Simulation summary

Ba2InTiS5 in Cmc2_1, No. 36 by r2SCAN+rVV10 => rms vibrational amplitude of Ba in the a direction at 298 K 0.091 angstrom, rms vibrational amplitude of Ba in the b direction at 298 K 0.102 angstrom, rms thermal displacement of Ba atoms parallel to c at 298 K 0.108 angstrom, rms vibrational amplitude of In in the a direction at 298 K 0.097 angstrom, rms vibrational amplitude of In in the b direction at 298 K 0.111 angstrom, rms thermal displacement of In atoms parallel to c at 298 K 0.105 angstrom
full-Heusler Rh2MnSn by BEEF-vdW, with its ensemble's spread => formation energy -0.48 eV per atom
Sc3PtCu2 in P4/mmm, No. 123 by optB88-vdW+SOC => electronic density of states near the Fermi level (within about 0.2 eV) 0.763 states/eV per atom
La2RuRhP2O2 in P-4m2 by r²SCAN => zz component of the P electric-field-gradient tensor in its principal axis system -3.20 ×10²¹ V/m², asymmetry parameter of the electric field gradient at P 0.62
cubic BP(110) on a tetragonal HgCdTe2(112) [zincblende (110)] substrate, fit 3 by r2SCAN+rVV10 with HSE06 band edges => Ev(BP) - Ev(HgCdTe2) -0.198 eV, Ec(BP) - Ec(HgCdTe2) 1.32 eV
MgZn2O3 in P3m1, No. 156 by HSE06 => calculated widest gap in the density of states around EF 2.952 eV, calculated E_LUMO − E_HOMO 2.952 eV [expt.: MgZn2O3 (alloy, P63mc): band gap = 3.99 eV (film, optical transmission)]
Al5As3Sb2 in Imm2 by r²SCAN => lattice constant a 4.157 angstrom, b 20.84 angstrom, c-axis length 5.856 angstrom, theoretical density 3.949 g/cm^3, ⟨dNN⟩ 2.499 angstrom, shortest bond length from Al to its first coordination sphere 2.461 angstrom
LaMgSn in I4/mmm by r²SCAN => C11 98.7 GPa, C12 46.5 GPa, C13 20.2 GPa, C33 107 GPa, C44 27.4 GPa, C66 57.0 GPa
Hf2Cu2GeSiAs2 in P-4m2, No. 115 by r²SCAN => average volume per atom 16.1 Å^3/atom
ScVCrGa in F-43m, No. 216 by r2SCAN, quasi-harmonic to first order => r2SCAN-calculated average linear thermal expansivity at T = 300 K 15.4 ppm/K, mean αL (r²SCAN, 300–1000 K) 16.1 ppm/K, r2SCAN Grüneisen parameter γ at 300 K 1.69, αV BT (300 K, r²SCAN) 4.10 MPa/K
LaBi2 in Cmce by r²SCAN => magnetic moment per atom 0.00 Bohr magnetons per atom
SnP2O6F2 in P-3, No. 147 by r2SCAN+rVV10 => G 25.8 GPa, Young's modulus E 60.1 GPa, Poisson's ratio ν 0.16, theoretical density 3.62 g/cm^3, B 27.5 GPa, universal anisotropic index 2.2
Cd4SSeTe2 in P3m1, No. 156 by r²SCAN => lowest zone-center optical phonon frequency (negative if imaginary) 23.71 cm^-1
GeH3Cl in Cmc2_1, No. 36 by GLLB-SC => calculated bandgap energy 7.99 eV
HoMn2Si2 in I4/mmm, No. 139 by r²SCAN => average volume per atom 15.6 Å^3/atom [expt.: volume = 15.93 Å³/atom (diffraction)]
Ta2W2O11 in C2, No. 5 by r²SCAN (remark: has imaginary modes) => most negative phonon frequency -31 cm^-1, phonon cutoff frequency 1019 cm^-1, highest LO phonon frequency at Γ 1013 cm^-1
ZnIr2Se4 in Fd-3m, No. 227 by HSE06+SOC => electrical conductivity per relaxation time σ/τ of the undoped material at 900 K 0.0014 ×10¹⁸ per Ω m s
NbRh2Al3 in P4/mmm, No. 123, -1% biaxial strain in the (001) plane by HSE06 => lowest zone-center optical phonon frequency (negative if imaginary) 118.5 cm^-1
TiV3Mo2Si2 in C2 by r²SCAN => formation energy -0.49 eV per atom
zeta-Mn2N in Pbcn, No. 60 by r²SCAN (remark: In frozen waves, with the same functional and other k-points, the mode nearest to the one at 492 cm⁻¹ lies at 472, so that frequency is doubtful; In frozen waves, with the same functional and other k-points, the mode nearest to the one at 493 cm⁻¹ lies at 472, so that frequency is doubtful; In frozen waves, with the same functional and other k-points, the mode nearest to the one at 504 cm⁻¹ lies at 472, so that frequency is doubtful; In frozen waves, with the same functional and other k-points, the mode nearest to the one at 513 cm⁻¹ lies at 538, so that frequency is doubtful) => percent expansion of the a axis for 1% volume expansion 0.34, percent change in lattice parameter b per 1% change in volume 0.30, Δc/c0 in percent at a ΔV/V0 of 1% 0.36
hexagonal FeGe in P6/mmm, No. 191 by LDA => magnetic moment per atom 0.55 Bohr magnetons per atom [expt.: FeGe (B20, P213): saturation moment per atom = 0.5 μB (bulk, field-saturated helimagnet)]
Ti3MoFe4 in Im-3m, No. 229 by r²SCAN => formation energy -0.09 eV per atom
Y2Pd3 in Immm by r²SCAN => C11 133 GPa, C12 98.4 GPa, C13 85.3 GPa, C22 142 GPa, C23 75.2 GPa, C33 151 GPa
amorphous ZrO (atomic ratio Zr:O = 33.3:66.7), silver in an interstitial position, mean over sites by HSE06 (remark: this method failed its lab check; a learned potential made the glass) => (2+/+) defect level above the top of the valence band 0.97 eV, (2+/+) defect level below the bottom of the conduction band 4.24 eV, (+/0) defect level above the top of the valence band 4.31 eV, (+/0) defect level below the bottom of the conduction band 0.90 eV